DFT results

With PBEsol, we obtain for Zn4SSe2Te (Pmm2, orthorhombic) (1 GPa) (remark: without LO-TO splitting) a highest Γ-point phonon frequency of 308 cm⁻¹. Calculations on GaAl3As2PSb (Pm, monoclinic) ((001) biaxial strain, ε = +1%) with r2SCAN (remark: without LO-TO splitting) yield a highest Γ-point phonon frequency of 406 cm⁻¹. With PBEsol, we obtain for LaNbO4 (P2/c) (remark: without LO-TO splitting) a highest Γ-point phonon frequency of 773 cm⁻¹. In experiments on LaNbO4 (C2/c), the highest zone-centre phonon is 803 cm⁻¹ (at room temperature, by Raman spectroscopy, on a polycrystal). With r2SCAN+U, we obtain for Cs3CrF7 (Pbam) (remark: without LO-TO splitting) a highest Γ-point phonon frequency of 633 cm⁻¹. Calculations on Ta2RuV2N5 (P3m1, trigonal) with PBEsol (remark: without LO-TO splitting) yield a highest Γ-point phonon frequency of 651 cm⁻¹. With r2SCAN, we obtain for ZnCrN2 (Pna21, orthorhombic) (remark: without LO-TO splitting) a highest Γ-point phonon frequency of 648 cm⁻¹. Calculations on RbHfF5 (Cmce, orthorhombic) with r2SCAN (remark: without LO-TO splitting) yield a highest Γ-point phonon frequency of 625 cm⁻¹. Calculations on IrCo7 (R-3m, rhombohedral) with SevenNet-0 (machine-learned potential) (remark: without LO-TO splitting) yield a highest Γ-point phonon frequency of 294 cm⁻¹. Calculations on PbZn4Se2Te3 (R3m, rhombohedral) with r2SCAN (remark: without LO-TO splitting) yield a highest Γ-point phonon frequency of 217 cm⁻¹. Calculations on Al6BAs7 (R3m, rhombohedral) with MACE-MPA-0 (machine-learned potential) (remark: without LO-TO splitting) yield a highest Γ-point phonon frequency of 462 cm⁻¹. With HSE06+D3(BJ), we obtain for PtSSe (C2/m, monoclinic) ((100) plane strained biaxially by +2.4%, remaining dimensions unchanged) (remark: without LO-TO splitting) a highest Γ-point phonon frequency of 347 cm⁻¹. Calculations on SnCdSSe (Pmmn, orthorhombic) with PET-OMat-S (machine-learned potential) (remark: without LO-TO splitting) yield a highest Γ-point phonon frequency of 175 cm⁻¹. With HSE06, we obtain for AgCu (P63/mmc, hexagonal) (at the lattice parameters of SnCu) (remark: without LO-TO splitting) a highest Γ-point phonon frequency of 202 cm⁻¹. With r2SCAN, we obtain for ordered Hf0.5Ti0.5O2 (P1, triclinic) (remark: without LO-TO splitting) a highest Γ-point phonon frequency of 806 cm⁻¹. Calculations on double perovskite La2CoMnO6 (P21/c, monoclinic) with r2SCAN+U (remark: without LO-TO splitting) yield a highest Γ-point phonon frequency of 629 cm⁻¹. Experiment gives it a highest zone-centre phonon of 642 cm⁻¹ (polycrystal, 295 K, Raman). With rVV10, we obtain for C10H2F2O2S2 (C2/c, monoclinic) (remark: without LO-TO splitting) a highest Γ-point phonon frequency of 3164 cm⁻¹. Calculations on NbMo15 (Pm-3m, cubic) with PBEsol (remark: without LO-TO splitting) yield a highest Γ-point phonon frequency of 274 cm⁻¹. With CHGNet 0.3.0 (machine-learned potential), we obtain for Ti5Ru (Cmmm) (+3% uniaxial strain along [100], other dimensions held) (remark: doubtful: it relaxed to a cell whose proportions differ from the given one's by over 8%; without LO-TO splitting) a highest Γ-point phonon frequency of 189 cm⁻¹. With r2SCAN, we obtain for WRu2Zn (P4/mmm, tetragonal) (remark: without LO-TO splitting) a highest Γ-point phonon frequency of 220 cm⁻¹. Calculations on NiGeF6 (R-3, rhombohedral) with r2SCAN+U (remark: without LO-TO splitting) yield a highest Γ-point phonon frequency of 663 cm⁻¹. Calculations on Hf2Pt3S7Se3 (Cm, monoclinic) with PET-OMat-S+D3(BJ) (machine-learned potential) (remark: without LO-TO splitting) yield a highest Γ-point phonon frequency of 352 cm⁻¹. With N12, we obtain for CoSnSi (F-43m, cubic) (remark: without LO-TO splitting) a highest Γ-point phonon frequency of 252 cm⁻¹. With MACE-MPA-0 (machine-learned potential), we obtain for ScInGaN3 (P3m1, trigonal) (remark: without LO-TO splitting) a highest Γ-point phonon frequency of 563 cm⁻¹. With r2SCAN, we obtain for ordered MgSe0.75Te0.25 (R3m, rhombohedral) (remark: without LO-TO splitting) a highest Γ-point phonon frequency of 327 cm⁻¹.